Calculations on strontium thioaluminate (SrAl₂S₄) (space group Cccm, orthorhombic) with an estimate of Ce³⁺'s light (PBEsol ΔSCF and a learned potential's force constants, scaled to measurement) yield an estimated photon energy of 5d → 4f emission from trivalent cerium of 3.06 eV.